Computed values

Formula	Space group	System	Functional	Remark	Result	experiment
Ba4Zn3Fe2Si3O16	P1	-	HSE06	-	theoretical band gap 3.7 eV	-
Fr2AgFeF6	Fm-3m	-	r2SCAN+U	-	formation energy -2.5 eV per atom	-
MgBe4S5	P21	temperature: 300	r2SCAN+rVV10	-	lattice thermal conductivity along c at 300 K by the Boltzmann equation in r2SCAN 26.62 W/(m K)	-
Ag4(SO4)Te	P213	-	r2SCAN	-	shear modulus 16 GPa; Young's modulus 43 GPa	-
As4Se2S3	C2/c	-3.6% uniaxial strain along [100]	r2SCAN+D3(BJ)	-	hole mass (harmonic mean over directions) 0.384 m_e; median energy of the optical transitions 3.943 eV; energy relative to the unstrained cell 7.185 meV/atom; uniaxial stress, positive in tension -2.565 GPa	-
Cl	Cmce	4 GPa	PET-OMAD-S+D3(BJ) (machine-learned potential)	without LO-TO splitting	highest zone-center phonon 458 cm⁻¹	Cl (Cmce) at ambient pressure: highest zone-centre phonon = 539 cm⁻¹ (Raman spectroscopy)
Be2GeSiP4	I-4	C(P)	DD-RSH-CAM	-	transition level above valence band (0/-1) 0.06 eV; transition level below conduction band (0/-1) 1.61 eV	-
GeAsSe (001)/RhF3 (01-12) interface	-	-	r2SCAN+rVV10	-	work of separation 0.628 J/m²; shortest distance across 2.48 Å; interface dipole -2.33 eV	-
a-As3Te2Se5	-	-	r2SCAN+rVV10	a learned potential made the glass; this method failed its lab check; its conductivities tend to be low	Allen-Feldman thermal conductivity at 300 K 0.145 W/(m K); thermal diffusivity at 300 K 0.112 mm²/s	-
SrCaAg	Cmcm	-	r2SCAN	-	density of states within about 0.4 eV of the Fermi level 0.849 states/eV per atom	-
Al2InGaNSb3	Amm2	-	PBEsol	-	volume 27 Å³ per atom	-
Sr2In7Ga	P-4m2	-	r2SCAN	-	interband ε2 (0.5 eV) 64; interband ε2 (0.75 eV) 27; interband ε2 (1 eV) 20; interband ε2 (1.25 eV) 26; interband ε2 (1.5 eV) 29; interband ε2 (2 eV) 26	-
TaMn4Zn	F-43m	-	r2SCAN	-	volume 13 Å³ per atom	-
HfZr2Cu	P4/mmm	+1.6% biaxial strain in the (001) plane	r2SCAN	-	lowest optical phonon at the zone centre (negative if imaginary) 96.43 cm⁻¹	-
TaNbRu4Ir2	I4/mmm	-	SevenNet-0 (machine-learned potential)	-	shear modulus (Hill average) 52.70 GPa; Young's modulus (Hill average) 149.0 GPa; elastic constant C11 365.2 GPa; elastic constant C12 251.8 GPa; elastic constant C13 256.8 GPa; elastic constant C33 329.4 GPa	-
AuNi2IO6	R3	using the AgNi2IO6 cell parameters	HSE06	doubtful: the cells may be in different spin or electronic states, so their differences needn't come from the stated change	largest spin moment on one atom 1.699 μB	-
Mn5Se8	P-3m1	-	HSE06	-	theoretical gap of one spin 1.52 eV	-
scheelite-type AgTcO4	I41/a	-	r2SCAN	-	elastic constant (C11) 70.6 GPa; elastic constant (C12) 32.7 GPa; elastic constant (C13) 44.0 GPa; elastic constant (C33) 67.5 GPa; elastic constant (C44) 12.8 GPa; elastic constant (C66) 14.1 GPa	-
AgMg2InSe4	I-42m	Fe(Mg)	DD-RSH-CAM	-	transition level above valence band (+1/0) 0.56 eV; transition level below conduction band (+1/0) 2.33 eV	-
Ba3FeF9	Pnma	-	r2SCAN+U	-	field gradient Vzz (Fe) -0.50 ×10²¹ V/m²; field gradient's asymmetry (Fe) 0.82	-
Rh2FeSn(001) slab	I4/mmm	terminated by 2 Rh over FeSn	r2SCAN	-	work function 4.7 eV	-
a-Hf–Sc–Zr–Si–O (20.2 at.% Hf, 5.8 at.% Sc, 5.1 at.% Zr, 3.1 at.% Si and 65.7 at.% O)	-	-	r2SCAN+rVV10	a learned potential made the glass	mean Born charge (Hf) 4.95 e; mean Born charge (O) -2.43 e; mean Born charge (Sc) 3.77 e; mean Born charge (Si) 3.56 e; mean Born charge (Zr) 5.01 e	-
Cd2GeSiAs4	I-4	3 GPa	r2SCAN	-	theoretical smallest direct gap 0.853 eV	-
Sr3Ni2Cu4P6	Immm	-	r2SCAN	-	volume 17 Å³ per atom	-
Pd3Se2(11-20) slab	R32	terminated by a half-occupied layer of Pd over 2 Pd	r2SCAN	-	work function 5.0 eV	-
Ti3ZnO	Cmcm	-	r2SCAN+rVV10	-	density 5.63 g/cm³; energy above competing phases 1 meV/atom; cohesive energy 5.19 eV/atom; states at Fermi level 0.61 per eV per atom	-
TaNiTe2	Pmna	-	r2SCAN+rVV10	-	formation energy -0.4 eV per atom	-
LaRu2Ge2	I4/mmm	-	r2SCAN	-	plasma energy 4.0 eV; root mean square Fermi speed 0.55 ×10⁶ m/s; states of both spins at Fermi level 0.37 per eV per atom; electron phonon coupling lambda 0.25; transport electron phonon coupling 0.27; phonon energy below which half of the transport coupling lies 13 meV	-
Cd2UO5	C2/c	holes	HSE06 + spin-orbit coupling	-	Seebeck coefficient at 900 K (doping 1e+18 per cm³) 787 μV/K; Seebeck coefficient at 900 K (doping 1e+19 per cm³) 588 μV/K; Seebeck coefficient at 900 K (doping 1e+20 per cm³) 390 μV/K; Seebeck coefficient at 900 K (doping 1e+21 per cm³) 193 μV/K	-
BaAu2Si	I-42d	-	r2SCAN	-	theoretical band gap 0.0 eV	-
TiMnCo4Ge2	P4/mmm	-	r2SCAN	-	volume 12 Å³ per atom	-
Rb3Ag2CeCl9	P-3m1	-	r2SCAN+rVV10 shifted to the HSE06 gap	-	refractive index at 589 nm (across c) 1.28; refractive index at 589 nm (along c) 1.33	-